formula & symmetry & system & functional & result & measured \\
\hline
AlBNP & P3m1 & at 4 GPa & PBEsol & atomic volume 11 Å³/atom & - \\
B$_{2}$AsN & P-4m2, No. 115 & - & SCAN & atomic volume 10 Å³/atom & - \\
CuTh$_{2}$Te$_{6}$ & Pm, No. 6 & - & r2SCAN+rVV10, from the Fermi surface & mean free-carrier plasma frequency ω$_{pl}$ 3.83 eV & - \\
Cs$_{2}$MoBr$_{6}$ & I4/mmm, No. 139 & - & r2SCAN+rVV10 & atomic volume 34 Å³/atom & - \\
TiNbRu2 & P4/mmm & (110) surface, 4.3 Å film & PBEsol & computed band gap 0.0 eV & - \\
CaMg4O5 & C2/m & - & r2SCAN & bulk modulus K 149 GPa & - \\
B2 ScRu & - & - & PBEsol & resistivity ρ at 300 K 8 μΩ-cm & - \\
Mn$_{6}$ZnSiC$_{2}$ & Fm-3m, No. 225 & - & r2SCAN & atomic volume 12 Å³/atom & - \\
cubic AlAs & - & -0.5% uniaxial strain along [001] & PBE+D3(BJ) & computed band gap 1.4 eV & unstrained AlAs (F-43m): band gap 2.16 eV \\
In$_{2}$ZrS$_{4}$Br$_{2}$ & C2/m, No. 12 & - & r2SCAN+rVV10 & ρ 4.45 g/cc; cohesive energy per atom 4.08 eV atom⁻¹ & - \\
Na$_{2}$CdSe$_{2}$ & P3m1, No. 156 & - & r2SCAN+rVV10 & ρ 4.28 g/cc; energy above the convex hull of competing phases 32 meV atom⁻¹; cohesive energy per atom 2.84 eV atom⁻¹ & - \\
AlB2-type HfB$_{2}$ & - & - & PBEsol & mean density of states in a window of roughly ±0.4 eV centred on E$_{F}$ 0.089 states/eV per atom; shear modulus (VRH average) 257.9 GPa; Young's modulus (Voigt–Reuss–Hill average) 584.7 GPa; elastic stiffness c11 630.0 GPa; elastic stiffness c12 65.25 GPa; elastic stiffness c13 133.4 GPa & shear modulus 228 GPa, Young's modulus 500 GPa (polycrystal) \\